First-principles data

r²SCAN-L gives tetragonal Sc₅Ru₄Ga in P4/mmm, No. 123 a DOS within ~0.4 eV of E_F of 0.693 states/eV per atom. DFT-r2SCAN predicts that tetragonal Zr₈C₄O in P-4m2, No. 115 has a bulk modulus of 168 GPa. r²SCAN+rVV10 gives La2Zn5Sn in Cmcm a bulk modulus of 74 GPa. rev-vdW-DF2 predicts that a sheet of Po3Bi2 (two layers, turned 180°, Po over Po) has a CBM depth below vacuum of 4.70 eV. r²SCAN+rVV10 predicts that a 2D sheet of MnSeTe (bilayer, parallel stacking, Se over Se) has a net magnetization of 1.02 μB/atom. DFT-r2SCAN predicts that trigonal SrSc₂S₃ in P-3m1, No. 164 has a DOS at E_F of 0.37 per eV per atom. DFT-r2SCAN predicts that tetragonal HfAu₄ in I4/m, No. 87 has a DOS at E_F of 0.23 per eV per atom. r²SCAN+rVV10 gives La5S6 in C2/m a stiffness coefficient c46 of 21.6 GPa. r²SCAN+U gives orthorhombic RbGdNiO₃ in Cmcm, No. 63 a site-averaged Gd spin moment (incl. induced contributions) of 7 μ_B and a site-averaged Ni spin moment (incl. induced contributions) of 2 μ_B. DFT-r2SCAN predicts that monoclinic Ba₄PdSn in C2/c, No. 15 has a n(Ba 5p) per atom summed over filled states of 6.0, a Ba 5p-band center vs. E_F (occupied states) of -14.48 eV, a n(Pd 4d) per atom summed over filled states of 9.7, a Pd 4d-band center vs. E_F (occupied states) of -2.77 eV, a n(Sn 5s) per atom summed over filled states of 1.8 and a Sn 5s-band center vs. E_F (occupied states) of -6.63 eV. r²SCAN+rVV10 with HSE06 band edges gives S on Ge's site in SnGeS3 in P21/c (in the growth that favours it most) an energy of defect formation with the Fermi level at the gap centre of 2.41 eV. DFT-r2SCAN gives kesterite-type Cu₂ZnSnSe₄ (face: (0 0 1)) a {001} Wulff area fraction of 0.0 %. In experiments on bulk SrP2 (P21/c), the smallest direct gap is 1.5 eV (UV-vis spectroscopy). DFT-HSE06 gives a monoclinic SrP₂(001) slab in P2₁/c, No. 14 (5.9 Å slab) a calculated direct band gap of 0.887 eV. DFT-r2SCAN gives monoclinic Li₃ZnGaS₄ in Cm, No. 8 (without spin polarization) a density of 2.82 g/cm3 and a cohesive energy per atom of 3.51 eV per atom. DFT-r2SCAN gives a hexagonal BaGdZn₃GaO₇(10-10) slab in P6₃mc, No. 186 (outermost layer a half-occupied layer of O, subsurface BaGdZn, from the bulk band edges) a CBM depth below vacuum of 2.77 eV. PET-OMAD-S+D3(BJ) (machine-learned potential) predicts that rhombohedral La₂GeBr₂ in R-3m, No. 166 has an elastic stiffness constant C44 of 11.50 GPa and a Poisson's ratio (Voigt–Reuss–Hill average) of 0.373. r²SCAN+rVV10 gives RbCeCuCl6 in P-1 a shortest Cu–Cl bond length of 2.35 Å, a shortest Ce–Cl bond length of 2.62 Å and a shortest Rb–Cl bond length of 3.24 Å. DFT-r2SCAN gives monoclinic CsRbK₂Au₂Sb₂ in Pm, No. 6 a wavenumber of the lowest-lying optical phonon at the Brillouin zone centre (negative if imaginary) of 32.49 cm-1, a mean high-frequency relative permittivity of 6.572 and a directionally averaged long-wavelength refractive index of 2.564. r²SCAN shifted to the HSE06 gap with spin–orbit coupling gives K2PbBe2F8 in R-3m a n_∞ of 1.54, an ε_inf of 2.36, a refractive index n (λ = 589 nm) of 1.55, a long-wavelength birefringence of 0.013, a refractive-index anisotropy at 589 nm of 0.012 and an Abbe number V_d of 54. DFT-r2SCAN gives cubic Sc₁₂Pt₆Bi in Im-3, No. 204 a n(Sc 3d) per atom summed over filled states of 1.8, a Sc 3d-band center vs. E_F (occupied states) of -1.83 eV, a n(Pt 5d) per atom summed over filled states of 9.0, a Pt 5d-band center vs. E_F (occupied states) of -3.89 eV, a n(Bi 6s) per atom summed over filled states of 1.7 and a Bi 6s-band center vs. E_F (occupied states) of -11.84 eV. DFT-r2SCAN predicts that a rhombohedral Au₂AgCuIn(11-20) slab in R3m, No. 160 (7.4 Å slab) (remark: doubtful) has a DOS within ~0.2 eV of E_F of 0.339 states/eV per atom. DFT-r2SCAN gives LaZn13 in Fm-3c a ⟨q_Bader⟩(La) of 1.51 e and a ⟨q_Bader⟩(Zn) of -0.12 e. PET-OMAD-S (machine-learned potential) gives monoclinic Ag₂HgSnSSe₃ in Cm, No. 8 a wavenumber of the lowest-lying optical phonon at the Brillouin zone centre (negative if imaginary) of 23.15 cm-1. r²SCAN+U gives monoclinic Na₂NiInO₄ in P2/m, No. 10 an abs(C_Q) for In of 165 MHz and a frequency of the uppermost In NQR line of 26.8 MHz.